Simulation summary

formula & space group & system & lab value & method & result \\
\hline
Pr$_{2}$NpO$_{6}$ & Pnnm, no. 58 & - & - & DFT-r2SCAN & minimum Np–O interatomic distance 1.99 angstrom; minimum Pr–O interatomic distance 2.34 angstrom \\
ReSTe & P63mc & - & ReSTe (F-43m): volume 21.19 Å³/atom (diffraction) & r²SCAN+D3(BJ) & average volume per atom 20.6 Å³/atom \\
K$_{2}$MoO$_{2}$(PO$_{4}$) & Fmm2, no. 42 & - & - & r²SCAN+U & average volume per atom 14.2 Å³/atom \\
MgMn$_{5}$Cr(PO$_{4}$)$_{6}$ & P1, no. 1 & - & - & DFT-HSE06 & calculated E$_{g}$^dir 3.07 eV \\
Pd2P & Fm-3m & - & - & PET-OMat-S (machine-learned potential) & lowest zone-centre optic mode frequency (negative when imaginary) 155.4 cm^-1 \\
C16H12F4N2O3S & P-1 & - & - & r²SCAN+rVV10 & E$_{hull}$ 273 meV per atom; cohesive energy 5.05 eV per atom; ρ 1.71 g/cm^3 \\
LaCo$_{3}$O$_{6}$ & C2/m, no. 12 & - & - & r²SCAN+U & E$_{hull}$ 6 meV per atom; ρ 5.90 g/cm^3 \\
YbCuSb & P6$_{3}$/mmc, no. 194 & - & - & DFT-r2SCAN & N_5d(E$_{F}$) of Yb in states/(eV·Yb atom) 0.21; N_4f(E$_{F}$) of Yb in states/(eV·Yb atom) 0.37; N_3d(E$_{F}$) of Cu in states/(eV·Cu atom) 0.035; N_5s(E$_{F}$) of Sb in states/(eV·Sb atom) 0.007; N_5p(E$_{F}$) of Sb in states/(eV·Sb atom) 0.083 \\
TaFeAl & Imma, no. 74 & - & - & DFT-r2SCAN & bare plasma frequency ω$_{pl}$ 1.90 eV; root mean square (RMS) electron velocity on the Fermi surface 2.11 ×10⁵ m/s; ρλ 31.7 ×10⁻¹⁶ Ω m²; plasma frequency along the direction where it is lowest 1.79 eV; maximum plasma frequency 2.09 eV; best-axis ρλ 27.2 ×10⁻¹⁶ Ω m² \\
LiNbFeSn & F-43m & (110) surface, 8.6 Å film & - & r²SCAN+rVV10 & maximum atom-resolved spin moment 2.492 Bohr magnetons \\
MgCN2 & R-3m & interstitial Mg & - & r²SCAN with HSE06 band edges & trap level E$_{t}$ − E$_{v}$ (+2/+1) 2.15 eV; trap depth E$_{c}$ − E$_{t}$ (+2/+1) 2.94 eV \\
Na$_{2}$BaSi$_{4}$ & Ima2, no. 46 & - & - & DFT-r2SCAN & electron effective mass 0.88 m0 \\
Sc3Ru2Ni & P4/mmm & - & - & SevenNet-0 (machine-learned potential) & lowest zone-centre optic mode frequency (negative when imaginary) 58.61 cm^-1 \\
C$_{5}$H$_{16}$NO$_{5}$P & P$\bar{1}$, no. 2 & - & - & r²SCAN+rVV10 & E$_{hull}$ 108 meV per atom; cohesive energy 4.17 eV per atom; ρ 1.51 g/cm^3 \\
Ca$_{8}$Al$_{3}$(001) surface & P$\bar{1}$, no. 2 & outermost layer 3 Ca, subsurface Al & - & DFT-r2SCAN & vacuum work function 2.68 eV \\
dizirconium carbide & R$\bar{3}$m, no. 166 & - & - & DFT-r2SCAN & Zr 4d electron count per atom (filled states) 2.9; barycentre of the filled part of the Zr 4d band referenced to the Fermi energy -2.23 eV; C 2p electron count per atom (filled states) 3.3; barycentre of the filled part of the C 2p band referenced to the Fermi energy -3.36 eV \\